Simulation summary

orthorhombic BaSrCa2Zn2Te6 in Amm2 was studied in DFT-PBEsol, where its calculated electronic band gap equals 1.27 eV.
orthorhombic Mg2VPN4 in Fmm2 was studied in DFT-PBEsol, where its calculated electronic band gap equals 0.00 eV.
Within DFT-HSE06, Rb3U2TiS6 in C2/m is found to have a calculated electronic band gap of 0.57 eV.
Within r²SCAN+U, rhombohedral Sr2CoReO6 in R-3 is found to have a calculated electronic band gap of 0.00 eV.
trigonal HfZrTiN3 in P3m1 was studied in HSEsol, where its calculated electronic band gap equals 0.00 eV.
monoclinic Sr3RhGa3 in C2/m was studied in DFT-r2SCAN, where its calculated electronic band gap equals 0.00 eV.
Ag2MgSnSe4 in I-42m was studied in DFT-HSE06, where its calculated electronic band gap equals 1.02 eV.
trigonal CdZn2SeTe2 in P3m1 (uniaxially strained by +0.75% along [11-20]) was studied in DFT-HSE06, where its calculated electronic band gap equals 1.01 eV.
triclinic Be2In2Al2SeS7 in P1 was studied in G0W0 with spin-orbit coupling, where its calculated electronic band gap equals 3.85 eV.
Within DFT-HSE06, orthorhombic Sc3AlC3 in Pmma is found to have a calculated electronic band gap of 0.00 eV.
NaLi3Ru2O6 in C2/m was studied in DFT-HSE06, where its calculated electronic band gap equals 0.94 eV.
monoclinic KMn2InCl8 in C2/m was studied in DFT-HSE06, where its calculated electronic band gap equals 3.80 eV.
Within DFT-HSE06, triclinic C11H9ClN4OS2 in P-1 is found to have a calculated electronic band gap of 3.66 eV.
Within evGW@r²SCAN, rhombohedral K3AuC4N4 in R3c is found to have a calculated electronic band gap of 7.89 eV.
Sc4C2PH in Cmcm was studied in DFT-HSE06, where its calculated electronic band gap equals 0.39 eV.
Within r²SCAN+U, A-site-ordered perovskite YCu3Mn4O12 in Im-3 is found to have a calculated electronic band gap of 0.00 eV.
Ag2GeS3 in Cmc21 was studied in DFT-HSE06, where its calculated electronic band gap equals 1.64 eV. Measurements on Ag2GeS3 (Cmc21) find a band gap of 1.98 eV (optical absorption edge).
tetragonal La4Zn2O in I4/mmm was studied in GAM, where its calculated electronic band gap equals 0.00 eV.
Within DFT-HSE06, monoclinic PdGeTe4 in P2/m is found to have a calculated electronic band gap of 0.00 eV.
Within DFT-r2SCAN, trigonal TaHf7N4 in P3m1 ((0001)-plane biaxial strain: -1.6%) is found to have a calculated electronic band gap of 0.00 eV.
orthorhombic HfMoGe in Pnma (uniaxially strained by +1.5% along [010]) was studied in HISS, where its calculated electronic band gap equals 0.00 eV.
Within DFT-HSE06, Y3In2N5 in Immm is found to have a calculated electronic band gap of 1.77 eV.
tetragonal ordered In0.2Sc0.8N in I4/m was studied in DFT-PBEsol, where its calculated electronic band gap equals 0.90 eV.
ScCoPtSn in F-43m was studied in DFT-HSE06, where its calculated electronic band gap equals 0.00 eV.